DFT results

| compound | symmetry | system | theory | remark | result | observed |
|---|---|---|---|---|---|---|
| Rb5CuO2Te | P4/mmm | - | r2SCAN+rVV10 | - | conduction-band density-of-states effective mass 0.93 m_0; conduction band effective density of states Nc at 300 K 2.2e+19 cm⁻³; energy separation between the two lowest conduction bands 1.33 eV; hole effective mass 3.9 m_0; valence band DOS mass 9.2 m_0; effective density of states at the valence band edge at 300 K 7.1e+20 cm⁻³ | - |
| CdZn3Se4 | Amm2 | Se on Zn's site, site 4e at 0.5 0.25 0.25 | HSE06 hybrid DFT | further charges may be stable | trap level Et − Ev (+/2+) 0.11 eV; trap depth Ec − Et (+/2+) 1.92 eV; trap level Et − Ev (0/+) 0.38 eV; trap depth Ec − Et (0/+) 1.65 eV; trap level Et − Ev (2-/0) 1.68 eV; trap depth Ec − Et (2-/0) 0.35 eV | - |
| OsSi2 | Cmce | - | r2SCAN meta-GGA | - | conduction-band effective mass along b 0.40 m_0; a-axis electron effective mass 0.46 m_0; c-axis electron effective mass 0.82 m_0 | - |
| YPd4Au | F-43m | - | r2SCAN meta-GGA | - | free-carrier plasma frequency 4.73 eV; vF,rms 5.52 ×10⁵ m/s; ρ0 × λ 12.2 ×10⁻¹⁶ Ω m² | - |
| tetragonal La2RhNiB2N2 | P-4m2 | - | BLYP | - | average DOS within approximately ±0.2 eV of the Fermi level 0.348 states/eV per atom | - |
| rhombohedral Ba4HfRu3O12 | R-3m | - | r2SCAN meta-GGA | - | electric field gradient Vzz at Hf 3.21 ×10²¹ V/m²; asymmetry parameter of the electric field gradient at Hf 0.00; Hf NQCC (absolute value) 262 MHz; highest NQR transition frequency for Hf 56.0 MHz | - |
| cubic YbNi4Cd | F-43m | - | DFT (PBEsol) | - | spin polarization near the Fermi level -19.23 %; largest local spin magnetic moment μ_spin 0.206 μ_B | - |
| tetragonal Bi2OS2 (001)/hexagonal WSe2 (0001) interface | - | - | r2SCAN+rVV10 | - | interfacial work of separation 0.36 J m⁻²; smallest cross-interface atomic separation 3.66 angstrom; interface dipole potential 0.06 eV | - |
| rhombohedral Mn24Co8Si32C | R3 | nonmagnetic calculation | r2SCAN meta-GGA | - | calculated band-gap energy 0.0 eV | - |
| α-LiAlSi2O6(110) slab | - | - | r2SCAN meta-GGA | - | surface ionization potential 7.9 eV | - |
| T′-phase samarium cuprate | - | - | r2SCAN and HSE06 | - | clamped-ion dielectric permittivity ε(∞) 4.66; ionic dielectric constant ε_ion 12.0; index of refraction (n) 2.16; birefringence 0.270; below-gap reflectance 0.135; electronic polarizability 12.0 Å³ per formula unit | electronic permittivity = 6.5 (single crystal, in the basal plane, 300 K, infrared reflectance) |
| tetragonal BaMnAsF(101) slab | P4/nmm | outermost layer As, subsurface MnF | r2SCAN meta-GGA | - | γ_surf 0.8 J m⁻² | - |